Q: What does r2SCAN meta-GGA give for MgRh6W (P4/mmm, No. 123)?
A: The unscreened plasma energy of free electrons is 5.19 eV, the least unscreened plasma energy over polarisations is 5.12 eV, the plasmonic quality −ε1/ε2 at 633 nm is 0.27, the sunlight absorbed by an opaque piece is 30 %, the daylight through a 10 nm film is 10 % and the width of hyperbolic range is 0.00 eV.

Task: estimate the PET-MAD-S 1.6 (machine-learned potential) result for ScPt2Ag (P4/mmm).
Answer: bulk modulus 153 GPa

Q: What does r2SCAN meta-GGA give for C2Ni2Y (P4/nmm, No. 129) (remark: the magnetic order is undecided)?
A: The net moment is 0.0 μB per atom.

Q: What does r2SCAN meta-GGA give for In4Pt2Y5 (Pbam, No. 55)?
A: The density is 8.00 g/cm³, the energy above competing phases is -5 meV/atom, the cohesive energy is 4.72 eV/atom and the states at Fermi level is 0.54 per eV per atom.

Q: What does r2SCAN+rVV10 give for CuKTe (P63/mmc, No. 194)?
A: The nearest neighbours (Cu–Te) is 2.55 Å and the nearest neighbours (K–Cu) is 3.55 Å.

Task: estimate the r2SCAN meta-GGA result for a neutral missing W atom in Ag2O7W2 (P-1, No. 2) (site 2i at 0.23 0.79 0.05, W-rich).
Answer: unrelaxed formation energy 17.40 eV and change of net moment 2 μB

Q: What does DFT-LDA give for Ag2As2La (P-3m1, No. 164) (on the lattice of Mg2LaAs2)?
A: The density of states within about 0.2 eV of the Fermi level is 0.592 states/eV per atom.

Q: What does r2SCAN + spin-orbit coupling give for K2S5 (P212121)?
A: The undoped Seebeck coefficient (a, 900 K) is -184 μV/K, the undoped Seebeck coefficient (b, 900 K) is -635 μV/K and the undoped Seebeck coefficient (c, 900 K) is -1091 μV/K.

Task: estimate the r2SCAN meta-GGA result for Ca3N8O6P6 (P-3, No. 147).
Answer: bulk over shear modulus 2.33, longitudinal sound speed 6.82 km/s, transverse sound speed 3.56 km/s, mean sound speed 3.99 km/s, Debye temperature 526 K and minimum lattice thermal conductivity 1.5 W/(m K)

Task: estimate the DFT (PBEsol) result for C3Si7 (Imm2, No. 44).
Answer: density of states within about 0.2 eV of the Fermi level 0.167 states/eV per atom

Task: estimate the HSE06 hybrid DFT result for Bi2GeTe4 (R-3m, No. 166).
Answer: calculated band gap 1.2 eV
Experimentally, it has a band gap of 0.2 eV.

Task: estimate the r2SCAN meta-GGA result for CaGaNbO5 (C2/c, No. 15).
Answer: mean electron mass 1.00 electron masses

Q: What does r2SCAN+rVV10 give for Cl6CsTl3 (P21/c, No. 14)?
A: The mean Bader charge (Cs) is 0.87 e, the mean Bader charge (Tl) is 0.97 e and the mean Bader charge (Cl) is -0.63 e.

Q: What does r2SCAN meta-GGA give for Al2CrNiRh2Ti2 (P-4m2, No. 115)?
A: The field gradient Vzz (Al) is -0.54 ×10²¹ V/m², the field gradient's asymmetry (Al) is 0.77, the quadrupole coupling size (Al) is 1.91 MHz and the highest NQR line (Al) is 0.524 MHz.

Task: estimate the r2SCAN+U shifted to the HSE06 gap result for CuNi9O10 (P-1, No. 2).
Answer: onset of direct absorption at 1 per μm 3.02 eV, calculated onset above band gap 0.20 eV, onset of direct absorption at 10 per μm 3.03 eV, direct absorption at 589 nm 0.00 per μm and efficiency of an ideal solar cell 0.5 μm thick by direct absorption 1.8 %

Q: What does r2SCAN meta-GGA give for calcite (CCaO3) (at 300 K)?
A: The frequency below which heat is carried in 100 nm grains (90%) is 262 cm-1.